Calculated properties

Task: estimate the r²SCAN result for Ge₂Mn₂Np in I4/mmm.
Answer: energy above hull (E_hull) 0.0 meV/atom, atomization energy per atom 4.23 eV per atom, density of states at the Fermi level 0.30 per eV per atom, unrenormalised electronic heat capacity coefficient 3.50 mJ/(mol K²), mass density 8.85 g/cm3 and formation energy with SOC -0.485 eV per atom

Task: estimate the r²SCAN result for Cu₅IrZn₆ in Cmmm.
Answer: energy above hull (E_hull) 33 meV/atom, atomization energy per atom 3.08 eV per atom, density of states at the Fermi level 0.32 per eV per atom, unrenormalised electronic heat capacity coefficient 8.9 mJ/(mol K²), mass density 9.83 g/cm3 and formation energy with SOC -0.128 eV per atom

Task: estimate the r²SCAN result for In₂IrRh in Pmmm.
Answer: energy above hull (E_hull) 47 meV/atom, atomization energy per atom 4.67 eV per atom, density of states at the Fermi level 0.29 per eV per atom, unrenormalised electronic heat capacity coefficient 2.76 mJ/(mol K²), mass density 13.12 g/cm3 and formation energy with SOC -0.321 eV per atom

Task: estimate the r²SCAN result for LiSi in I4₁/a.
Answer: energy above hull (E_hull) 0.0 meV/atom, atomization energy per atom 3.33 eV per atom, density of states at the Fermi level 0.008 per eV per atom, unrenormalised electronic heat capacity coefficient 0.036 mJ/(mol K²) and mass density 1.87 g/cm3
Experimentally, it has a density of 1.852 g/cm³.

Q: What does r²SCAN give for Al₂Cu₄MgZn in P4/mmm?
A: The energy above hull (E_hull) is 56 meV/atom, the atomization energy per atom is 3.42 eV per atom, the density of states at the Fermi level is 0.19 per eV per atom, the unrenormalised electronic heat capacity coefficient is 3.52 mJ/(mol K²) and the mass density is 6.25 g/cm3.

Q: What does r²SCAN give for B₂C₂Y in I4/mcm?
A: The energy above hull (E_hull) is 13 meV/atom, the atomization energy per atom is 6.87 eV per atom, the density of states at the Fermi level is 0.15 per eV per atom, the unrenormalised electronic heat capacity coefficient is 1.80 mJ/(mol K²) and the mass density is 4.37 g/cm3.
In the lab, B2C2Y (P4/mbm) shows a Sommerfeld coefficient of 3.15 mJ/(mol K²) (below 1.6 K, by heat capacity, on a textured polycrystal).

Task: estimate the r²SCAN result for Al₂MgRh₃ in P3̄m1.
Answer: energy above hull (E_hull) 0.0 meV/atom, atomization energy per atom 5.21 eV per atom, density of states at the Fermi level 0.21 per eV per atom, unrenormalised electronic heat capacity coefficient 2.94 mJ/(mol K²) and mass density 7.89 g/cm3

Q: What does r²SCAN give for LaNi₂Sn in Pmma?
A: The energy above hull (E_hull) is 21 meV/atom, the atomization energy per atom is 4.61 eV per atom, the density of states at the Fermi level is 0.77 per eV per atom, the unrenormalised electronic heat capacity coefficient is 7.24 mJ/(mol K²), the mass density is 7.87 g/cm3 and the formation energy with SOC is -0.490 eV per atom.

Q: What does r²SCAN give for C₄Hf₂NbTa in P2/m?
A: The energy above hull (E_hull) is 0.0 meV/atom, the atomization energy per atom is 8.10 eV per atom, the density of states at the Fermi level is 0.30 per eV per atom, the unrenormalised electronic heat capacity coefficient is 5.68 mJ/(mol K²), the mass density is 11.97 g/cm3 and the formation energy with SOC is -0.904 eV per atom.

Q: What does r²SCAN give for Al₂La₂Y in P4/mbm?
A: The energy above hull (E_hull) is 61 meV/atom, the atomization energy per atom is 4.16 eV per atom, the density of states at the Fermi level is 1.05 per eV per atom, the unrenormalised electronic heat capacity coefficient is 12.40 mJ/(mol K²) and the mass density is 4.59 g/cm3.

Q: What does r²SCAN give for AlHf₂Ru₃ in P4/mmm?
A: The energy above hull (E_hull) is 10 meV/atom, the atomization energy per atom is 6.69 eV per atom, the density of states at the Fermi level is 0.33 per eV per atom, the unrenormalised electronic heat capacity coefficient is 4.74 mJ/(mol K²), the mass density is 12.12 g/cm3 and the formation energy with SOC is -0.830 eV per atom.

Q: What does r²SCAN give for InNZr₃ in P1̄?
A: The energy above hull (E_hull) is 103 meV/atom, the atomization energy per atom is 5.81 eV per atom, the density of states at the Fermi level is 0.47 per eV per atom, the unrenormalised electronic heat capacity coefficient is 5.50 mJ/(mol K²) and the mass density is 7.17 g/cm3.